HSE predicts that tetragonal CrV2ScN in P4/mmm (remark: doubtful: the cells may be in different spin or electronic states, so their differences needn't come from the stated change) has a volume of 12 Å³ per atom.

r²SCAN predicts that Hf3ZrBN3 in R3m has a volume of 12 Å³ per atom.

r²SCAN gives the hexagonal HfTiAl (10-13) surface in P6_3/mmc a work function of 3.8 eV.

HLE16 gives rhombohedral BeCd3S2Se2 in R3m (same cell size and shape as BeZn3S2Se2) a hole mass (harmonic mean over directions) of 0.559 m_e.

r²SCAN gives CaAgAuGa2 in Imm2 an electrons per atom (filled shells, Ga 4p) of 2.6 and a band centre from the Fermi level (filled shells, Ga 4p) of -3.02 eV.

r2SCAN+U predicts that monoclinic BaCuIrO5 in C2/c has an energy of formation of -1.4 eV per atom.

r2SCAN+rVV10 gives TiSi2 (010) [Cmcm] on cubic TiCoSb (110) (remark: this method failed a lab check: work of separation) a work of separation of 2.86 J/m².

r²SCAN gives tetragonal ZrO2 in P4/n (remark: has imaginary modes; without LO-TO splitting) a top optical phonon of 707 cm⁻¹. In experiments on ZrO2 (monoclinic, P21/c), the highest zone-centre phonon is 753 cm⁻¹ (powder, Raman spectroscopy).

r²SCAN predicts that tetragonal Cs2AgHgF6 in I4/mmm has a net moment of 0.0 μB per atom.

r2SCAN+rVV10 with HSE06 band edges predicts that antisite Se on the Tl sublattice in monoclinic Tl3BSe3 in P2_1/m (4f position, fractional coordinates 0.27, 0.56, 0.67, optimal growth conditions for forming this defect) (remark: further charges may be stable) has a formation energy with Fermi level in mid gap of 1.52 eV.

HSE gives BaCrSn2Cl8 in P-1 a calculated least direct gap of 3.19 eV and a calculated band gap with spin-orbit coupling of 3.16 eV.

r²SCAN predicts that tetragonal NbAgZn2 in P4/mmm has a field gradient Vzz (Zn) of -1.71 ×10²¹ V/m², a field gradient's asymmetry (Zn) of 0.00, a quadrupole coupling size (Zn) of 5.05 MHz and a highest NQR line (Zn) of 1.51 MHz.

r²SCAN predicts that orthorhombic LaRhO3 has an energy of formation of -2.4 eV per atom.

r²SCAN predicts that monoclinic Mn13Ga9 in C2/m has a nearest neighbours (Mn–Ga) of 2.54 Å and a nearest neighbours (Mn–Mn) of 2.63 Å.

r2SCAN+rVV10 gives tetragonal BaIn3Bi in I4mm an interband ε2 (0.5 eV) of 47, an interband ε2 (0.75 eV) of 37, an interband ε2 (1 eV) of 41, an interband ε2 (1.25 eV) of 35, an interband ε2 (1.5 eV) of 30 and an interband ε2 (2 eV) of 25.

PET-OMAD-S (machine-learned potential) predicts that monoclinic In2Al4AsPSb4 in Cm has an energy of formation of -0.1 eV per atom.